Simulation summary

| formula | symmetry | case | method | remark | result | experiment |
|---|---|---|---|---|---|---|
| Al7IrO32Ru8 | #2 | - | DFT (r2SCAN) | the magnetic order is undecided | largest atomic moment 1.41 μB; magnetisation 0.00 T | - |
| Pa2Se5 | #15 | - | r²SCAN+rVV10 | - | calculated band gap 0.14 eV | - |
| Ba3Ga3Si | #44 | - | DFT (r2SCAN) | - | magnetic moment 0.05 μB/atom | - |
| clausthalite (PbSe) | - | -2.4% strain applied along the [111] axis | DFT-PBEsol | - | lowest optical phonon at the zone centre (negative if imaginary) 51.59 cm⁻¹ | - |
| CrNi6W | #123 | SL with (m, n) = (1, 1) | vdW-DF-cx | - | density of states within about 0.4 eV of the Fermi level 1.511 states/eV per atom | - |
| HfO6PdSr2 | #14 | evaluated at temperature T = 300 K | DFT (r2SCAN) | - | frequency below which heat is carried (50%) 63 cm-1; frequency below which heat is carried (90%) 267 cm-1 | - |
| Au3La3Mg2Tl | #38 | - | DFT (r2SCAN) | - | formation energy -0.74 eV/atom | - |
| HgPdP2O7 | C2/c | - | hybrid DFT (HSE06) | - | calculated least direct gap 3.50 eV; calculated band gap with spin-orbit coupling 3.38 eV; calculated least direct gap with spin-orbit coupling 3.43 eV | - |
| BiZr2 | #139 | - | DFT (r2SCAN) | - | mean Bader charge (Zr) 0.85 e; mean Bader charge (Bi) -1.71 e | - |
| MoO6Zr2 | #2 | evaluated at temperature T = 600 K | r²SCAN+U | - | cubic forces at classical thermal displacements percent of harmonic 18; four phonon percent of heat carrying phonons scattering 4; tunnelling percent of conductivity 8 | - |
| BaBi4Cl2O6 | #139 | - | r²SCAN+rVV10 | - | mean Bader charge (Ba) 1.59 e; mean Bader charge (Bi) 1.84 e; mean Bader charge (O) -1.25 e; mean Bader charge (Cl) -0.73 e | - |
| Fe2Mn2Ru | #12 | - | DFT (r2SCAN) | - | resistivity times mean free path along worst axis 33.8 ×10⁻¹⁶ Ω m² | - |
| Sr2YbAmO6 | P21/c | - | DFT (r2SCAN) | - | energy above hull 0.0 meV/atom; cohesive energy 5.60 eV/atom; density 7.70 g/cm³ | - |
| 2H-Se2W | - | - | r²SCAN+rVV10 | - | formation energy -0.61 eV/atom | formation enthalpy = -190 kJ/mol (at 298 K) |
| CLi2MnNaO7P | #2 | - | r²SCAN+U shifted to the HSE06 gap | - | refractive index at long wavelengths 1.59; electronic permittivity 2.53; refractive index at 589 nm 1.60; birefringence at long wavelengths 0.070; birefringence at 589 nm 0.073; Abbe number 64 | - |
| Mg3Zn4 | #176 | - | DFT (r2SCAN) | - | states at the Fermi level 0.24 per eV per atom | - |
| CuDyEuS3 | #62 | - | DFT (r2SCAN) | 4f levels left out | energy above hull 0.0 meV/atom; density 6.18 g/cm³; net moment without the 4f moments of Dy 0.00 μB per formula unit | - |
| GaLaPd | #187 | - | r²SCAN+SOC | doubtful: it includes the strain energy of another functional's geometry | formation energy -0.87 eV/atom | - |
| Br3RhTe6 | #167 | - | r²SCAN+D3(BJ) | - | calculated widest gap near the Fermi level 1.330 eV; calculated gap between filled and empty levels 1.330 eV | - |
| Al3GaP4 | #215 | - | DFT (r2SCAN) | - | mean Bader charge (Ga) 0.92 e; mean Bader charge (Al) 2.19 e; mean Bader charge (P) -1.87 e | - |
| Sc4Te5S | C2/m | holes | r²SCAN+SOC | The undoped crystal's own electrons and holes change the coefficient by 10 μV/K or more up to 10²¹ per cm³ at 300 K, up to 10²¹ at 600 K and up to 10²¹ at 900 K, and the second set's often at heavier doping and lower temperature too. Those values, of which some even have their sign reversed, hang on the overlap, and on giving electrons and holes the same relaxation time. r2SCAN can close a real gap | highest power factor over relaxation time (300 K) 0.64 ×10¹⁰ W/(m K² s); highest power factor over relaxation time (600 K) 1.3 ×10¹⁰ W/(m K² s); highest power factor over relaxation time (900 K) 1.2 ×10¹⁰ W/(m K² s) | - |
| YPt2(110)/SiGe(110) stack | - | - | r²SCAN+rVV10 | - | shortest distance across 2.32 Å; interface dipole -0.591 eV | - |
| Ag2BaS4Sn | #23 | 119Sn Mössbauer spectrum | DFT (r2SCAN) | - | isomer shift against CaSnO3 or SnO2 (Sn) 1.35 mm/s; quadrupole splitting (Sn) -0.02 mm/s; field gradient Vzz (Sn) 0.20 ×10²¹ V/m²; field gradient's asymmetry (Sn) 0.03 | - |
| Co2HfIr2TiZn2 | #115 | - | DFT (r2SCAN) | - | field gradient Vzz (Ti) -0.31 ×10²¹ V/m²; field gradient's asymmetry (Ti) 0.89 | - |